Calculated properties

crystal	symmetry	case	functional	remark	result	observed
Al$_{2}$EuSi$_{2}$O$_{8}$	P$\bar{3}$	-	DFT-r2SCAN	-	E$_{hull}$ 0.0 meV atom⁻¹; cohesive energy 6.42 eV atom⁻¹; crystal density 3.64 g cm⁻³	-
Zn$_{2}$Ti$_{2}$C	R$\bar{3}$m	-	DFT-r2SCAN	-	modulus of rigidity (G) 37.1 GPa; modulus of elasticity 100 GPa; ν 0.35; crystal density 5.66 g cm⁻³; bulk modulus −V(∂P/∂V) 113 GPa; elastic anisotropy (universal index) 9.6	-
NbScSi	P4/nmm	-	DFT-r2SCAN	-	logarithmic derivative of the magnetic moment with respect to volume 0.96; bulk modulus −V(∂P/∂V) 122 GPa	-
α-Mg$_{2}$C$_{3}$	-	-	DFT-r2SCAN	-	electron Fröhlich parameter α$_{e}$ 1.11; e⁻ polaron binding energy 84 meV; electron polaron effective mass 0.74 m_e; hole polaron coupling constant (Froehlich alpha) 1.79; hole polaron binding energy 138 meV; mean polar LO phonon energy 75 meV	-
SrYNi2As2	P-3m1	-	DFT-r2SCAN	-	ε$_{1}$ at 633 nm 3.4; imaginary part of the dielectric constant at a wavelength of 633 nm 11	-
HgNa$_{4}$P$_{2}$	R$\bar{3}$m	lithium at the mercury position (LiHg), in the growth that favours it most	r²SCAN+rVV10 with HSE06 band edges	further charges may be stable	formation energy in the 0 charge state with the Fermi level at the valence band maximum 1.03 eV; formation energy in the -1 charge state with the Fermi level at the valence band maximum 1.70 eV	-
Sc2MgAl	Fm-3m	-	DFT-r2SCAN	metallic, and in good metals electrons carry most of the heat	electron thermal conductivity k$_{e}$ at 300 K (WF law) 34 W/m·K; bulk/shear modulus ratio 1.45; longitudinal elastic wave velocity (v$_{l}$) 6.81 km/s; sound velocity v$_{T}$ (shear mode) 4.08 km/s; average sound speed v$_{avg}$ 4.52 km/s; characteristic Debye temperature Θ 489 K; minimum lattice thermal conductivity κ$_{min}$ 1.1 W/m·K	-
MgBa$_{2}$F$_{6}$	P$\bar{3}$m1	neutral lithium interstitial defect ($\mathrm{Li_{i}}$), 27-atom cell, from the pure elements	r²SCAN+D3(BJ)-ATM	-	formation enthalpy 2.0 eV	-
Pb$_{5}$Se$_{4}$Te	C2/m	+1.5% uniaxial strain along [001]	GFN1-xTB (tight binding)	-	lowest optical-branch frequency at the BZ center (negative for an imaginary mode) -60.62 cm⁻¹	-
Pd$_{6}$Ba$_{2}$SiAs	R$\bar{3}$m	-	DFT-r2SCAN	-	Ba 5p orbital occupancy per atom 6.0; occupied Ba 5p band centre relative to E$_{F}$ -13.78 eV; Pd 4d orbital occupancy per atom 9.4; occupied Pd 4d band centre relative to E$_{F}$ -3.05 eV; Si 3p orbital occupancy per atom 3.0; occupied Si 3p band centre relative to E$_{F}$ -3.58 eV	-
BeO	P42/mnm	Cu on Be's site	r²SCAN with HSE06 band edges	further charges may be stable	spectral width of the emission at T = 300 K (e⁻ capture, initial q = 0) 0.85 eV	-
AlAuZr	F$\bar{4}$3m	temperature: 300	Boltzmann equation in r²SCAN	-	isotropic average of the lattice thermal conductivity tensor at 300 K (Boltzmann transport, r2SCAN meta-GGA) 19.68 W/m·K; κ$_{lat}$ along the lowest-conductivity axis (T = 300 K, BTE, r²SCAN) 19.68 W/m·K; κ$_{L}$,max/κ$_{L}$,min at 300 K (r2SCAN, BTE) 1.00; mean phonon Γ/ω at 300 K (r2SCAN BTE) 0.63 %; coherence fraction κ$_{C}$/(κ$_{P}$ + κ$_{C}$) at 300 K from r2SCAN BTE calculations 0.46 %	-
TaScSr$_{2}$S$_{6}$	P2$_{1}$/c	-	HSE06 + SOC	-	S (undoped, τ ∝ 1/DOS, 900 K) -126 uV/K	-
Zn$_{3}$CaO$_{4}$	R3m	-	PET-MAD-S 1.6 (machine-learned potential)	-	lowest optical-branch frequency at the BZ center (negative for an imaginary mode) 28.56 cm⁻¹	-
CaZrB4	P6/mmm	-	DFT-r2SCAN	-	CIELAB lightness L* 69; a* -5; color parameter b* -3; colour coordinate C* (CIELAB) 6	-
alpha-GeSe	Pnma	on the r2SCAN+rVV10 structure	B3LYP	it relaxed far from the starting structure	theoretical E$_{g}$ (direct) 1.88 eV	smallest direct gap 1.15 eV (single crystal, room-temperature absorption)
HgMgS$_{2}$	I$\bar{4}$2d	at 300 K	DFT-r2SCAN	-	phonon frequency at 50% of cumulative κ$_{lat}$ (grain size 100 nm) 50 cm⁻¹; phonon frequency at 90% of cumulative κ$_{lat}$ (grain size 100 nm) 272 cm⁻¹	-
CrInSeF$_{2}$	P4/mmm	-	DFT-r2SCAN	-	m(Cr) 2.98 μ_B	-
Pt$_{3}$Ca$_{2}$O$_{8}$	R$\bar{3}$m	-	r²SCAN + SOC	The undoped crystal's own electrons and holes change the coefficient by 10 μV/K or more up to 10¹⁸ per cm³ at 900 K, and the second set's often at heavier doping and lower temperature too. Those values hang on the gap, and on giving electrons and holes the same relaxation time. r2SCAN usually makes a gap too narrow. HSE06 gives these bands a gap of 2.98 eV	intrinsic S$_{aa}$(900 K) -376 uV/K; intrinsic Seebeck coefficient along the c axis at 900 K -540 uV/K	-
Ga$_{2}$PtRhCa	I$\bar{4}$m2	-	DFT-r2SCAN	-	DOS at E$_{F}$ with SOC 0.38 per eV per atom	-
Ga$_{2}$SrBr$_{6}$	R3	-	r²SCAN+rVV10	-	V/N 33 Å3/atom	-
Ga$_{4}$Zn$_{7}$Y$_{3}$	C2/m	-	DFT-r2SCAN	-	modulus of rigidity (G) 57 GPa; modulus of elasticity 141 GPa	-
(1 0 0) PtY$_{4}$S$_{2}$ surface	Cmcm	PtY4S2-terminated, with PtY4S2 beneath	DFT-r2SCAN	-	direction-averaged surface stress (tensile positive) 1.1 N/m	-
MnInWO6	P42nm	-	r²SCAN+U shifted to the HSE06 gap	-	theoretical blueshift of the absorption onset from the bandgap 0.06 eV; photon energy hν at the 10 per micron onset of direct absorption 2.59 eV; direct-transition absorption coefficient α(589 nm) 0.00 per μm; photovoltaic efficiency limit of a 0.5 μm film from direct optical transitions 12.8 %	-
InZn$_{2}$TiHf	Amm2	-	DFT-r2SCAN	-	DOS at E$_{F}$ with SOC 0.47 per eV per atom	-
GaTl$_{2}$NaF$_{6}$	P$\bar{3}$m1	-	HSE06+BSE	-	E$_{B}$ of the lowest-lying direct exciton 1.208 eV; E$_{X}$ (lowest bright state) 4.912 eV; n at 589 nm including e–h interaction 1.798	-
orthorhombic C3H3AgN2	Pbca, #61	-	r²SCAN + SOC	-	spin splitting ΔE$_{VB}$ 0.00 meV; α (VB spin splitting) 0.00 eV Å; magnitude of the conduction-band spin splitting 0.00 meV; conduction-band spin-splitting coefficient α 0.00 eV Å	-
RuCaF$_{5}$	C2/c	-	DFT-r2SCAN	-	critical temperature for antiferromagnetic order 1.7 K; mean-field ordering temperature 5.1 K; paramagnetic Curie temperature θ$_{p}$ -4.6 K	-
TlBCl$_{4}$	P$\bar{4}$2$_{1}$c	-	r²SCAN+rVV10	-	m$_{e}$* (DOS) 2.5 m_e; effective DOS N$_{c}$ (T = 300 K) 1e+20 cm^-3; energy difference between the first and second conduction bands 0.00 eV; hole eff. mass 1.7 m_e; hole DOS mass m$_{dh}$ 4.9 m_e; effective valence band density of states (300 K) 2.7e+20 cm^-3	-
ErLiP$_{4}$O$_{12}$	C2/c	-	DFT-HSE06	4f levels left out	theoretical E$_{gap}$ 8.1 eV	-
Eu$_{2}$CuS$_{2}$O$_{12}$H$_{4}$	P2$_{1}$/c	-	DFT-r2SCAN	-	μ$_{0M}$ 0.65 T; spin polarisation P(E$_{F}$) 100 %	-
Zn$_{2}$CuMgSe$_{4}$	I$\bar{4}$2m	on the lattice of MgAgZn2Se4	PET-OMAD-S (machine-learned potential)	-	lowest optical-branch frequency at the BZ center (negative for an imaginary mode) 72.74 cm⁻¹	-